First-principles data

1. monoclinic MnNiP$_{2}$ [#11]: r²SCAN+rVV10 largest local moment 1.55 Bohr magnetons, μ_0M_s 0.00 T, magnitude of the spin polarisation P at the Fermi energy 0.0 %, ferromagnetic stabilization energy relative to the lowest competing magnetic order -25 meV per magnetic atom
2. zircon-type yttrium phosphate: DFT (PBEsol) V/N 11.9 A^3/atom; vs measured: volume = 11.90 Å³/atom (diffraction)
3. tetragonal LaCoSi$_{3}$ [#107]: DFT (r2SCAN) E$_{form}$ -0.62 eV atom⁻¹
4. NbSiC2 [P3m1]: DFT (PBEsol) in-plane ρλ product 12.17 10⁻¹⁶ Ω m², c-axis resistivity–mean free path product 7.816 10⁻¹⁶ Ω m², polycrystalline Poisson's ratio ν (Hill average) 0.309, longitudinal wave velocity of the polycrystalline aggregate 7.990 km s⁻¹, isotropic aggregate V$_{S}$ 4.200 km s⁻¹, Θ$_{D}$ (elastic) 608.1 K
5. CuPt-ordered GaAlAs$_{2}$, Ge$_{\mathrm{Ga}}$, 1 of 7 replaced: SevenNet-l3i5 (machine-learned potential) ΔE$_{sub}$ 0.87 eV
6. tetragonal LiMnAs [#129]: DFT (PBE) volumetric mass density 4.32 g/cm^3, cohesive energy E$_{c}$ 3.27 eV atom⁻¹; vs measured: density = 4.02 g/cm³ (LiMnP type, measured density)
7. rhombohedral GST124 (GeSb$_{2}$Te$_{4}$) [#160], ultrathin sheet, 1-layer: DFT (LDA) cleaving energy 0.32 J/m^2
8. ilmenite nickel titanate: DFT (r2SCAN) compression modulus 202 GPa
9. Bi2ScSbSe2Te4 [Pm], sheet, 2 layers: SevenNet-0+D3(BJ) (machine-learned potential) cleaving energy 0.43 J/m^2
10. monoclinic calcium hexafluorozirconate (CaZrF$_{6}$) [#11]: DFT (r2SCAN) computed smallest direct gap 6.81 eV
11. tetragonal NiCuAl$_{2}$ [#123]: DFT (PBE) DOS within ~0.2 eV of E$_{F}$ 0.227 states/eV per atom, mean Fermi speed 9.230 10⁵ m/s
12. orthorhombic Rb$_{2}$PdTe$_{2}$ [#71]: r²SCAN+rVV10 static k value 9.2